## Y2Ru2Sn2C (C2/m, no. 12)
r2SCAN results
bulk modulus B: 104 GPa

## HfH2Te (R3m, no. 160), at a temperature of 300 K
r2SCAN results
a-axis κph within one 100 nm crystallite: 5.4 W/m·K
b-axis lattice thermal conductivity of a single 100 nm grain: 5.4 W/m·K
intragranular κ_lat along the c axis (grain size 100 nm): 3.8 W/m·K

## YMoGe3 (P6_3/mmc, no. 194)
r2SCAN results
Y-site Vzz: -1.13 ×10²¹ V/m²
asymmetry parameter η of the Y EFG tensor: 0.00
Mo-site Vzz: -4.32 ×10²¹ V/m²
asymmetry parameter η of the Mo EFG tensor: 0.00
magnitude of e²qQ/h at the Mo site: 2.30 MHz
highest pure quadrupole resonance frequency of molybdenum: 0.689 MHz

## Na2Cu(CO3)(SO4) (P2_1/m, no. 11)
r2SCAN+U results
VBM offset between the two spin channels: 0.34 eV
opposite-spin CBM relative to the overall CBM: 2.81 eV

## ZnZrNb2O8 (P2, no. 3)
HSE06 results
computed VBM–CBM gap: 4.86 eV

## MgTiRhAl (F-43m, no. 216)
r2SCAN results
Pugh's ratio B/G: 2.09
longitudinal elastic wave velocity (vl): 6.44 km s⁻¹
sound velocity vT (shear mode): 3.48 km s⁻¹
vm: 3.89 km s⁻¹
Debye temperature TD: 468 K
κ_min: 1.2 W/m·K

## ScFeAl5 (P4/mmm, no. 123)
r2SCAN results
Fe–Al nearest-neighbor distance: 2.45 Å
nearest-neighbour spacing d(Al–Al): 2.61 Å
Sc–Al nearest-neighbor distance: 2.90 Å

## C15H22AlNO (P-1, no. 2)
r2SCAN+rVV10 results
V/N: 8.8 A^3/atom

## Mg3Ga8Se9S6 (P1, no. 1)
r2SCAN results
V/N: 24.3 A^3/atom

## La9In2Sn (P4/mmm)
r2SCAN results
In-site Vzz: -0.30 ×10²¹ V/m²
asymmetry parameter η of the In EFG tensor: 0.00
magnitude of e²qQ/h at the In site: 5.58 MHz
highest pure quadrupole resonance frequency of indium: 0.929 MHz

## Pb5S2Se3 (I4/mmm, no. 139), +3% equibiaxial strain in (001)
GW (G0W0@HSE06) results
computed lowest direct band-gap energy E_dir: 0.905 eV

## ZrS2 (R-3m, no. 166), free-standing 2D crystal, 1-layer slab
rVV10 results
energy of cleavage: 0.34 J m-2

## YAuZn2Ge (I4mm, no. 107)
PBEsol results
bulk modulus B: 101 GPa

## In3GaAl4As8 (Cm, no. 8), Si(In) defect (site 3 of 3), 1/6 substitution
SOGGA results
computed highest occupied to lowest unoccupied eigenvalue gap: 0.000 eV

## Cu4Ga4Si7P12Se4 (P1)
HSE06 results
computed VBM–CBM gap: 1.86 eV

## Sr2CaPtO6 (P2_1/c, no. 14)
r2SCAN results
average phonon frequency: 301 1/cm
Debye temperature from the mean phonon frequency: 578 K
maximum phonon gap width Δω_max: 65 1/cm
energy of zero-point lattice vibrations: 56.0 meV/atom
constant-volume specific heat capacity at 298 K: 0.402 J g⁻¹ K⁻¹

## SrMgAu2Zn2 (P-3m1, no. 164)
r2SCAN results
mean Bader atomic volume of strontium: 20.1 Å^3
mean Bader atomic volume of magnesium: 6.3 Å^3
mean Bader atomic volume of gold: 31.6 Å^3
mean Bader atomic volume of zinc: 18.4 Å^3

## Rh4PdAl5 (P4/mmm, no. 123), Vac(Pd)[0] defect, 40-atom supercell, elemental reference states
r2SCAN+SOC results
remark: doubtful: it includes the strain energy of another functional's geometry
energy of formation: 1.73 eV

## MoO2(NO3)2 (P21/c)
r2SCAN+rVV10 results
me*: 9.30 m_0

## TmIr3B2 (P6/mmm, no. 191)
r2SCAN results
asymmetry parameter η of the B EFG tensor: 0.00

## C40 TaSi2 (P6422)
PBE+D3 results
enthalpy of formation: -0.60 eV/atom
measured: formation enthalpy -115.9 kJ/mol (298 K)

## Nb2VS4 (C2/m, no. 12)
r2SCAN results
Nb 4d projected DOS at the Fermi level (states/eV per Nb atom): 0.43
V 3d projected DOS at the Fermi level (states/eV per V atom): 0.50
S 3p projected DOS at the Fermi level (states/eV per S atom): 0.073

## C26H28CoF2N4O10 (P-1, no. 2)
r2SCAN+rVV10 results
mean atoms-in-molecules (AIM) charge on N: -1.34 e
mean atoms-in-molecules (AIM) charge on H: 0.30 e
mean atoms-in-molecules (AIM) charge on Co: 1.43 e
mean atoms-in-molecules (AIM) charge on C: 0.36 e
mean atoms-in-molecules (AIM) charge on O: -1.26 e
mean atoms-in-molecules (AIM) charge on F: -0.69 e

## BaTiIrGa (F-43m, no. 216)
r2SCAN results
remark: doubtful: the cell is unstable against strain in DFT
C11: 135.5 GPa
C12: 81.30 GPa
C44: -71.89 GPa

## HgInAsSe (R3m, no. 160)
r2SCAN+rVV10 results
remark: without LO-TO splitting
highest phonon wavenumber at q = 0 (without LO–TO splitting): 221 1/cm

## SnWO4 (Ama2)
r2SCANh results
enthalpy of formation: -1.93 eV/atom
measured: SnWO4 (phase not stated): formation enthalpy -1163 kJ/mol (298 K)

## filled skutterudite SrPt4Ge12
r2SCAN results
unscreened plasma frequency: 3.5 eV
Fermi velocity vF (rms): 0.42 ×10⁶ m/s
N_↑(EF) + N_↓(EF): 0.51 per eV per atom
λ: 1.04
transport EPC parameter: 1.02
λtr-weighted median phonon energy: 13 meV
measured: electron–phonon coupling constant 0.7 (polycrystal, by McMillan's formula, McMillan formula from Tc and calorimetric Debye temperature)

## SrFeGe (P4/nmm, no. 129)
r2SCAN results
Sr 4d projected DOS at the Fermi level (states/eV per Sr atom): 0.039
Fe 3d projected DOS at the Fermi level (states/eV per Fe atom): 0.044
Ge 4s projected DOS at the Fermi level (states/eV per Ge atom): 0.001
Ge 4p projected DOS at the Fermi level (states/eV per Ge atom): 0.045

## SrO (Pm-3m, no. 221), positive charge carriers (holes)
HSE06 + spin-orbit coupling results
S (900 K, doping 1e+18 cm⁻³): 844 μV K⁻¹
S (900 K, doping 1e+19 cm⁻³): 645 μV K⁻¹
S (900 K, doping 1e+20 cm⁻³): 448 μV K⁻¹
S (900 K, doping 1e+21 cm⁻³): 260 μV K⁻¹

## WAl (P4/mmm, no. 123)
EAM (force field) results
remark: doubtful: it relaxed to a cell whose proportions differ from the given one's by over 8%
lowest zone-center optical phonon frequency (negative if imaginary): 161.6 1/cm

## KBiP2S7 (P2_1/c, no. 14)
r2SCAN+rVV10 results
Pugh's ratio B/G: 2.02
longitudinal elastic wave velocity (vl): 3.53 km s⁻¹
sound velocity vT (shear mode): 1.93 km s⁻¹
vm: 2.15 km s⁻¹
Debye temperature TD: 221 K
κ_min: 0.49 W/m·K

## Ba2AlO3Br (P4/nmm, no. 129)
PBEsol results
enthalpy of formation: -2.80 eV/atom